Crystal & Symmetry & Case & experiment & Method & Magnetic ions' share of the states at the poorer edge of the gap by DMFT, taken as 0 if there is no gap or a wide band sets it [%] & Electronic heat capacity coefficient by DMFT [mJ/(mol K²)] \\
\hline
intermetallic CoNi₄ & R3̄m, No. 166 & - & - & r2SCAN+DMFT at 600 K with a fixed double counting & 0.00 & 64.5 \\
vanadium nickel boride VNiB & Pnma, No. 62 & double counting: fixed, bands: pbesol, kelvin: 600 & - & PBEsol+DMFT at 600 K with a fixed double counting & 0.00 & 1.5 \\
Mg3VCoNi & F-43m & double counting: fixed, bands: pbesol, kelvin: 600 & - & PBEsol+DMFT at 600 K with a fixed double counting & 0.00 & 19.8 \\
tau4-FeAl₃Si₂ & Pbcn, No. 60 & - & - & r2SCAN+DMFT at 600 K with a fixed double counting & 0.00 & 4.2 \\
intermetallic Ti₆Fe₇Zn₅ & P3̄m1, No. 164 & double counting: fixed, bands: r2scan, kelvin: 600 & - & r2SCAN+DMFT at 600 K with a fixed double counting & 0.00 & 122 \\
Fe4Al9 & I4/mmm & double counting: fixed, bands: r2scan, kelvin: 600 & - & r2SCAN+DMFT at 600 K with a fixed double counting & 0.00 & 22 \\
Ti4MnBi2 & I4/mcm & - & Sommerfeld coefficient = 56.98 mJ/(mol K²) (above the magnetic order at 1.9 K, from 10 to 18 K, from the heat capacity, on a single crystal) & r2SCAN+DMFT at 600 K with a fixed double counting & 0.00 & 27.58 \\
Hf2Ti2C3 & C2/m & - & - & PBEsol+DMFT at 600 K with a fixed double counting & 0.00 & 7 \\
HfTi2C3 & P-3m1 & double counting: fixed, bands: r2scan, kelvin: 600 & - & r2SCAN+DMFT at 600 K with a fixed double counting & 0.00 & 1.8 \\
thorium nickel silicide Th₃NiSi₂ & Pnma, No. 62 & - & - & PBEsol+DMFT at 600 K with a fixed double counting & 0.00 & 11.28 \\
lutetium nickel arsenide LuNi₄As₂ & P4₂/mnm, No. 136 & - & - & PBEsol+DMFT at 600 K with a fixed double counting & 0.00 & 12.81 \\
orthorhombic CoTe₂ & - & - & Sommerfeld coefficient = 12.45 mJ/(mol K²) (below 7 K, from the heat capacity, on a single crystal) & r2SCAN+DMFT at 600 K with a fixed double counting & 0.00 & 14.22 \\